DFT results

Ni2PtAl3 (P4/mmm) by DFT (r2SCAN) -> hyperbolic bandwidth 0.00 eV, absorptive part ε2 of the interband dielectric function averaged from 800 to 2500 nm 14
C8H13CuN5O7 (P-1) by r2SCAN+rVV10 -> distance to the convex hull 154 meV per atom, E_coh 4.66 eV/atom, ρ 1.96 g/cm3
V3Te4 (C2/m) by DFT (r2SCAN) -> CIELAB lightness L* 66, color coordinate a* -1, CIELAB b* (+ yellow, − blue) -3, chroma (C*ab) 3
ZnGaBi (F-43m) by DFT (r2SCAN) -> band center ε_6s − EF of occupied Bi states -10.96 eV, 6p-projected electron count per Bi site in the occupied bands 3.5, band center ε_6p − EF of occupied Bi states -3.02 eV
L10 NbIr by vdW-DF2 -> cell volume per atom 17.2 Å³/atom [expt.: volume = 15.66 Å³/atom (diffraction)]
MgHf3S6 (C2/m), compare: mixture by BEEF-vdW -> energy of formation ΔEf at the BEEF-vdW level -1.520 eV/atom, Bayesian error estimate for the energy of formation (BEEF-vdW) 0.145 eV/atom, ensemble error estimate for the energy with respect to the mixture of competing phases 3 meV per atom, fraction of the ensemble in which it is lower in energy than the mixture of competing phases 0.00 %
Fe7Ni (Im-3m) by DFT (r2SCAN) -> max. atomic moment 2.88 μ_B, net magnetization 2.46 T, absolute DOS spin polarization at EF 15 %, energy of the lowest non-ferromagnetic order relative to the ferromagnetic state 170 meV per magnetic atom
bcc Na (110) on top of orthorhombic Co2Si (100) by r2SCAN+rVV10 -> W_sep 1.57 J m-2, shortest interatomic distance across the interface 2.87 angstrom, contact potential Vc -1.49 eV